Computed values

[DFT-r2SCAN] PZT 25/75 (Pb4ZrTi3O12) (#107): thermal pressure at 300 K (a) = 3.1 MPa/K, thermal pressure at 300 K (b) = 3.1 MPa/K, thermal pressure at 300 K (c) = 0.93 MPa/K
[DFT-r2SCAN] LiLaMg11 (#12): states at the Fermi level = 0.38 per eV per atom
[DFT-r2SCAN] Y2MnAgC (#123): volume = 19.4 Å³/atom
[vdW-DF2] SrB2MnO6 (#148), spins parallel: largest spin moment on one atom = 2.720 μB
[optB86b-vdW] YNiHgSn2 (#119): formation energy = -0.19 eV/atom
[DFT-r2SCAN] calcium magnesium orthosilicate (CaMgSiO4) (#62): mean Bader basin volume (Ca) = 11.7 Å³, mean Bader basin volume (Mg) = 4.9 Å³, mean Bader basin volume (Si) = 2.7 Å³, mean Bader basin volume (O) = 15.0 Å³
[r2SCAN with the coupling to phonons] MgBeBN (#164): Sommerfeld coefficient γ in r2SCAN = 1.32 mJ/(mol K²)
[HSE06 with spin–orbit coupling] AgZnInSe3 (#8), p-type transport: Seebeck coefficient at 600 K (doping 1e+18 per cm³) = 622 μV/K, Seebeck coefficient at 600 K (doping 1e+19 per cm³) = 424 μV/K, Seebeck coefficient at 600 K (doping 1e+20 per cm³) = 227 μV/K, Seebeck coefficient at 600 K (doping 1e+21 per cm³) = 59 μV/K
[DFT-HSE06] Hf2VC (P63/mmc): formation energy = -0.39 eV/atom
[DFT-r2SCAN] Ho3Pt(0 0 1) (#62), Pt-terminated, with Ho beneath: work function = 3.44 eV
[r2SCAN+U] Na2LiTiF6 (#14): computed band gap = 2.04 eV
[r2SCAN with HSE06 band edges] dicalcium stannate (Ca2SnO4) (#55), V_O defect, site 4g at 0.23 0.05 0 (remark: further charges may be stable): transition level above valence band (+2/+1) = 2.79 eV, transition level below conduction band (+2/+1) = 1.71 eV, transition level above valence band (+1/0) = 3.05 eV, transition level below conduction band (+1/0) = 1.45 eV
[DFT-r2SCAN] Ni7In3 (#12): computed band gap = 0.00 eV
[r2SCAN+rVV10] GeSi2P4 (#5): magnetic moment = 0.00 μB/atom
[DFT-r2SCAN] Ba3MoO6 (R-3): shear modulus = 21.9 GPa, Young's modulus = 60.5 GPa, Poisson ratio = 0.38, density = 5.45 g/cm³, hydrostatic bulk modulus = 86.5 GPa, universal anisotropy index = 0.85
[r2SCAN+U shifted to the HSE06 gap] Ag2CuCoO4 (#10): refractive index at long wavelengths = 2.90, electronic permittivity = 8.42, refractive index at 589 nm = 3.48, birefringence at long wavelengths = 0.259, birefringence at 589 nm = 0.541, onset of direct absorption at 1 per μm = 2.32 eV
[DFT-HSE06] CdVI4 (#12): computed layer band gap = 2.79 eV
[r2SCAN shifted to the HSE06 gap] KAgSeF6 (P312): refractive index at long wavelengths = 1.59, electronic permittivity = 2.52, refractive index at 589 nm = 1.61, birefringence at long wavelengths = 0.046, birefringence at 589 nm = 0.051, Abbe number = 34
[DFT-r2SCAN] In2BiSbSe4 (#10) (remark: without LO-TO splitting): highest zone-center phonon = 137 cm-1
[r2SCAN shifted to the HSE06 gap] Sr3Ga2O6 (#139): refractive index at long wavelengths = 1.89, electronic permittivity = 3.56, refractive index at 589 nm = 1.93, birefringence at long wavelengths = 0.039, birefringence at 589 nm = 0.050, Abbe number = 28
[r2SCAN+rVV10 and r2SCAN] Sr2ScAlSe5 (#36): largest longitudinal e = 0.13 C/m², largest longitudinal d = 2.8 pC/N, largest shear d = 6.9 pC/N, size of hydrostatic d = 3.1 pC/N, largest longitudinal g = 23.4 mV m/N, largest thickness coupling k2 = 0.2 %
[DFT-r2SCAN] BaMgPdAl (#160): daylight through a 10 nm film = 61 %, width of hyperbolic range = 0.00 eV, mean interband ε2 from 800 to 2500 nm = 24
[r2SCAN+U+rVV10] CsHg2MnBr8 (#2): highest NQR line (Mn) = 1.10 MHz
[DFT-r2SCAN] Sr2PdPt2 (#71): elastic constant (C44) = 23.1 GPa, elastic constant (C55) = 18.0 GPa, elastic constant (C66) = 46.1 GPa
[DFT-r2SCAN] BaPd2Ge (#63): electrons per atom (filled shells, Ba 5p) = 6.0, band centre from the Fermi level (filled shells, Ba 5p) = -14.17 eV, electrons per atom (filled shells, Pd 4d) = 9.4, band centre from the Fermi level (filled shells, Pd 4d) = -3.25 eV, electrons per atom (filled shells, Ge 4s) = 1.5, band centre from the Fermi level (filled shells, Ge 4s) = -9.00 eV
[r2SCAN+U] lambda-manganese(IV) oxide: vibrational free energy (50 K) = 83 meV/atom, vibrational free energy (100 K) = 82 meV/atom, vibrational free energy (200 K) = 77 meV/atom, vibrational free energy (298 K) = 67 meV/atom, vibrational free energy (600 K) = 3 meV/atom, vibrational free energy (1000 K) = -136 meV/atom
[DFT-HSE06] TlNpO2(CO3) (#194): computed band gap = 4.04 eV
[DFT-r2SCAN] Fr2RbIrF6 (#225): electron density of states mass = 5.3 m_e, effective density of conduction states at 300 K = 3e+20 per cm³, distance to the next conduction band = 0.00 eV, hole mass = 35 m_e, hole density of states mass = 49 m_e, effective density of valence states at 300 K = 8.7e+21 per cm³
[DFT-r2SCAN] CaPdTe (#194): mean Bader charge (Ca) = 1.46 e, mean Bader charge (Pd) = -0.66 e, mean Bader charge (Te) = -0.80 e
[DFT-r2SCAN] SrPt2InGe (P21/m): states at the Fermi level = 0.47 per eV per atom
[DFT-r2SCAN] Ca3AsN (Pm-3m): volume = 21.3 Å³/atom [experiment: Ca3AsN (Pnma): volume 21.59 Å³/atom (diffraction)]
[r2SCAN with hybrid band edges] 4H-SiC covered by amorphous Sc0.9Sr0.1O1.45 (remark: a learned potential made the glass; this method failed a lab check: barrier for electrons): electron barrier = 0.581 eV